DFT results

| formula | space group | functional | remark | atomic volume [Å3/atom] | experiment |
|---|---|---|---|---|---|
| BaIn3Sn2 | C2/m, #12 | DFT-r2SCAN | - | 31 | - |
| Cd8Te3Se5 | Cm, #8 | r²SCAN+rVV10 | - | 30 | - |
| CaF2 | P4/nmm | DFT-r2SCAN | - | 13 | CaF2 (Fm-3m): volume 13.59 Å³/atom (diffraction) |
| Cu4Mg2SiGeSe8 | Amm2, #38 | DFT-r2SCAN | - | 22 | - |
| CuNi2O4 | C2/c, #15 | DFT-HSE06 | - | 10 | - |
| Mn2NbB4 | Immm, #71 | PET-OMat-S (machine-learned potential) | - | 9 | - |
| Ta3Te4S2 | C2/m, #12 | r²SCAN+rVV10 | - | 25 | - |
| La4FeSb2Se10 | Pbcm, #57 | PBE+D3 | D3 may have made this false | 25 | volume 25.19 Å³/atom (293 K, diffraction) |